DFT results

When negative charge carriers (e⁻) in NbGaO4 (Pnc2, no. 30) is calculated with r²SCAN with spin–orbit coupling, the maximum power factor divided by relaxation time at 300 K is 25 ×10¹⁰ W/(m K² s), the maximum power factor divided by relaxation time at 600 K is 30 ×10¹⁰ W/(m K² s) and the maximum power factor divided by relaxation time at 900 K is 28 ×10¹⁰ W/(m K² s).
We ran r2SCAN on In6Ag4Ca (I-42m, no. 121) and found that its plasma frequency is 4.65 eV, its rms Fermi velocity ⟨v_F²⟩^(1/2) is 7.73 ×10⁵ m/s, its ρ_0 × λ is 18.9 ×10⁻¹⁶ Ω m², its plasma frequency along the direction where it is lowest is 4.26 eV, its largest principal plasma frequency is 4.84 eV and its ρλ product along the best axis is 17.7 ×10⁻¹⁶ Ω m².
When HfY4N5 (C2/m, no. 12) is calculated with r2SCAN, the density is 7.23 g cm⁻³, the decomposition energy (negative if stable) is 3 meV/atom, the cohesive energy (E_coh) is 6.66 eV atom⁻¹ and the electronic DOS g(E_F) is 0.13 per eV per atom.
We ran HSE06 on SnCoF4 (P-1, no. 2) and found that its highest Co on-site moment magnitude within atom-centered spheres is 2.66 Bohr magnetons.
We ran r2SCAN on Ag4BaLi8 (I4/mmm, no. 139) and found that its plasma frequency is 4.11 eV, its rms Fermi velocity ⟨v_F²⟩^(1/2) is 5.97 ×10⁵ m/s, its ρ_0 × λ is 18.4 ×10⁻¹⁶ Ω m², its plasma frequency along the direction where it is lowest is 3.90 eV, its largest principal plasma frequency is 4.50 eV and its ρλ product along the best axis is 15.0 ×10⁻¹⁶ Ω m².
We ran r2SCAN on Zn4Ag4La3 (Immm, no. 71) and found that its V/N is 22.1 Å³/atom.
Experiment gives NiSi3P4 (I-42m) a thermal conductivity of 10 W/(m K) (polycrystal, 300 K, PPMS thermal transport option). We ran r2SCAN on NiSi3P4 (I-42m, no. 121) (at T = 300 K) and found that its phononic part of the thermal conductivity for heat flow along the crystallographic a axis is 49 W/mK, its κ_L,b is 49 W/mK and its c-axis lattice thermal conductivity is 42 W/mK.
When Au4Sr2Ge3Si (P-4m2, no. 115) is calculated with r2SCAN, the N(E_F) is 0.36 per eV per atom.